Ag2AsSe4Tm (P2); r2SCAN; volume per atom 23.9 Å³/atom
tetragonal ordered AlP$_{0.5}$Sb$_{0.5}$ (P$\bar{4}$m2), +1.2% uniaxial strain along [110]; PET-OMat-S+D3(BJ) (machine-learned potential); κ$_{l}$,avg (300 K) 31.90 W m-1 K-1; in-plane (⊥ c) lattice thermal conductivity at 300 K 34.93 W m-1 K-1; κ$_{L}$,c(300 K) 25.83 W m-1 K-1; mean phonon thermal conductivity κ$_{ph}$ at 300 K, excluding phonon-isotope scattering 32.56 W m-1 K-1
monoclinic AuAsSe (Cm); r2SCAN; density ρ 8.93 g/cm³; cohesive energy (E$_{coh}$) 2.96 eV/atom; density of states at the Fermi level 0.17 per eV per atom
orthorhombic RaHBr (Pnma); r2SCAN; density ρ 6.21 g/cm³; decomposition energy (negative if stable) 29 meV atom⁻¹; cohesive energy (E$_{coh}$) 3.28 eV/atom
nitratine (NaNO$_{3}$); HSE06@PBE; computed bandgap 5.19 eV
4H-SiC, doped with 10^18.9 cm⁻³ Al, grown at 1800 °C with anion share 1; VASP (PBEsol); common logarithm of the number of holes per cubic centimeter 18.16; chemical potential excess over saturation -1.02 eV
α-TeI; HSE06; computed lowest direct bandgap 1.44 eV [expt.: band gap = 1.1 eV (300 K, thermal activation)]
Ti9Be4B8Te3 (P-62m); r2SCAN; density ρ 5.45 g/cm³; decomposition energy (negative if stable) 117 meV atom⁻¹; cohesive energy (E$_{coh}$) 5.45 eV/atom; density of states at the Fermi level 0.34 per eV per atom
monoclinic InBr$_{3}$ (C2/m), gap: G0W0, wavelength: 230, thickness: 500; r2SCAN+rVV10 with independent particles and G0W0's gap; electronic contribution to the relative permittivity at the independent-particle level 3.70
ZrSiC2 (P3m1); MACE-MPA-0 (machine-learned potential); E$_{form}$ 0.04 eV/atom
cubic InSe (Fm$\bar{3}$m), on the lattice of InTe; PBEsol; mean density of states in a window of roughly ±0.2 eV centred on E$_{F}$ 0.600 states/eV per atom; ⟨v$_{F}$⟩ 7.105 10⁵ m/s; Drude plasma energy ħω_p averaged over directions 5.676 eV; bulk resistivity × MFP, directional mean 12.07 10⁻¹⁶ Ω m²
monoclinic As$_{2}$Te$_{2}$Se (Cm); r2SCAN; E$_{form}$ -0.01 eV/atom
TiTaCu2 (Pmmm); r2SCAN; E$_{form}$ 0.05 eV/atom
CdZn2SeTe2 (I-4m2); PBEsol; volume per atom 27.9 Å³/atom
rhombohedral ordered Cd$_{0.75}$Zn$_{0.25}$Se$_{0.25}$Te$_{0.75}$ (R3m); AM05; computed bandgap 0.53 eV
bromellite (BeO), at 6 GPa; PBEsol; harmonic average of the effective mass of holes over crystal directions 1.028 m₀; Hill-averaged shear modulus G$_{H}$ 158.8 GPa; Young's modulus (Voigt–Reuss–Hill average) 390.1 GPa; elastic stiffness constant C$_{11}$ 464.6 GPa; elastic stiffness constant C$_{12}$ 146.0 GPa [expt.: BeO (P63mc) at ambient pressure: shear modulus = 145 GPa (ceramic, Thermalox grade, sample density 2.84 g/cm3), Young's modulus = 345 GPa (ceramic, 99.5% pure); BeO (bromellite, P63mc) at ambient pressure: C12 = 127 GPa; BeO (wurtzite, P63mc) at ambient pressure: C11 = 460.6 GPa (298 K, ultrasonic)]